| Compound | Symmetry | System | Method | Remark | Result | measured |
|---|---|---|---|---|---|---|
| Sr2AgGaN | P21/m, #11 | - | r2SCAN meta-GGA | - | average Sr Bader charge 1.39 e; average Ag Bader charge -1.12 e; average Ga Bader charge 0.17 e; average N Bader charge -1.82 e | - |
| copper germanium selenide (Cu2GeSe3) | Cc, #9 | at a temperature of 300 K | r2SCAN meta-GGA | - | third- to second-order force ratio F3/F2 in percent at classical thermal displacements 23; percentage contribution of four-phonon processes to the scattering of heat-carrying phonons 12 | - |
| Na2Se·5H2O | Cmcm, #63 | - | r2SCAN meta-GGA | - | r²SCAN energy gap without spin-orbit interaction 3.68 eV | - |
| YRh2Si2 | I4/mmm, #139 | - | r2SCAN meta-GGA | - | Eliashberg coupling constant λ 0.34; percentage of the electron-phonon coupling constant λ from the three lowest branches 25 %; superconducting critical temperature Tc 0.00 K; anisotropic Tc 0.12 K; electronic heat capacity coefficient renormalised by electron-phonon coupling 7.3 mJ/(K² mol of formula units); sum of the spin-up and spin-down DOS at the Fermi energy 0.46 per eV per atom | - |
| Sr2Pt3Sn4Ge | P-4m2, #115 | - | r2SCAN meta-GGA | - | crystallographic density Dx 9.16 g/cc | - |
| YMnIrSi2 | I-4m2, #119 | - | r2SCAN meta-GGA | - | magnetic moment per atom 0.0 μ_B/atom | - |
| ZnInGeN3 | P3m1, #156 | - | r2SCAN meta-GGA | - | volume 13 Å^3/atom | - |
| monolayer Bi2Se3 on Rh(100) | - | - | r2SCAN+rVV10 | the sheet didn't stay whole | work of separation without relaxation 3.685 J/m2; interfacial spacing 1.792 Å; work function Φ of the contact 5.217 eV; shift of the vacuum level caused by the 2D overlayer -0.220 eV | - |
| AlB2-type TaB2 | P6/mmm | dilute Ru solute | r2SCAN meta-GGA | it replaces Ta | solution energy at the solubility limit 1.22 eV; volume difference relative to the pure host -1.0 Å³ per solute atom; strongest solute–vacancy binding energy among neighboring sites 0.30 eV | - |
| crystalline Nb3TiN4/a-HfSiO4 gate stack | - | - | r2SCAN meta-GGA | a learned potential made the glass; this method failed its lab check | effective work function (EWF) 3.897 eV | - |
| α-tin | - | Se_Sn defect, substitution level 1/32 | r2SCAN meta-GGA | - | unit-cell parameter a 6.575 Å; doped-site bond distance d_avg, averaged over the 4 nearest neighbours 2.851 Å; per-atom volume change ΔV/V0 0.377 % | - |
| Te3Se | Cmmm, #65 | - | r2SCAN+rVV10 | - | N(EF) including spin-orbit coupling 0.57 per eV per atom | - |
| Mg2CdO3 | Cc | at 600 K | r2SCAN meta-GGA | - | third- to second-order force ratio F3/F2 in percent at classical thermal displacements 29; percentage contribution of four-phonon processes to the scattering of heat-carrying phonons 13; wave-like tunneling share of κL in percent 6 | - |
| CrP4 | C2/c | - | optB86b-vdW | - | longitudinal sound velocity 8.26 km/s; transverse acoustic velocity 5.13 km/s; Debye temperature (ΘD) 675 K | - |
| Y3RhGa3Sn2 | P-62m, #189 | - | r2SCAN meta-GGA | - | bulk modulus B0 75 GPa | - |
| 15R-SiC | R3m | - | DFT (PBEsol) | - | lowest ω_opt(Γ) (< 0 if imaginary) 161.4 cm⁻¹; mean electronic dielectric constant ε∞ 7.186; n∞ (orientational average) 2.681; birefringence (ne − no) 0.051 | electronic permittivity = 6.52 (15R, in the basal plane, 300 K), refractive index = 2.65 (15R, in the basal plane); SiC (15-layer polytype, R3m): size of the birefringence = 0.0474 (doped, at 584 nm, interference fringes in a prism) |
| InSn2Bi | P4/mmm, #123 | - | r2SCAN+rVV10 | - | bulk modulus B0 51 GPa | - |
| MgSi5C5 | P3m1, #156 | - | TASK | - | theoretical Eg^dir − Eg (TASK) 2.05 eV | - |
| C24H35I2NO5 | P1, #1 | - | r2SCAN+rVV10 | - | theoretical Eg (direct) 3.70 eV; bandgap calculated with spin–orbit coupling (SOC) 3.47 eV | - |
| W2Al | P42/mnm | (001) surface | r2SCAN meta-GGA | - | E_surf 2.6 J/m2 | - |
| Cd3O2S | Cc | Li on Cd's site, site 4a at 0.06 0.4 0.04, in the growth that favours it most | r2SCAN with HSE06 band edges | - | formation energy (EF = Eg/2) 1.81 eV | - |
| Zr3Mg | Pmmm, #47 | - | r2SCAN meta-GGA | - | lowest ω_opt(Γ) (< 0 if imaginary) 102.2 cm⁻¹ | - |
| HfAs8O18 | C2/c, #15 | - | r2SCAN meta-GGA | - | principal EFG component Vzz at the Hf site -12.8 ×10²¹ V/m²; EFG asymmetry parameter η at the Hf site 0.16; size of the Hf NMR quadrupolar coupling CQ 1045 MHz; highest Hf NQR frequency 223 MHz | - |
| In0.3125Al0.6875As/In0.6875Al0.3125P on InP(001) | - | - | HSE06 + spin-orbit coupling | - | band offset CBM(In0.6875Al0.3125P) − CBM(In0.3125Al0.6875As) -0.072 eV; band offset VBM(In0.3125Al0.6875As) − VBM(In0.6875Al0.3125P) 0.198 eV; theoretical energy gap of In0.3125Al0.6875As 1.709 eV; theoretical energy gap of In0.6875Al0.3125P 1.835 eV | - |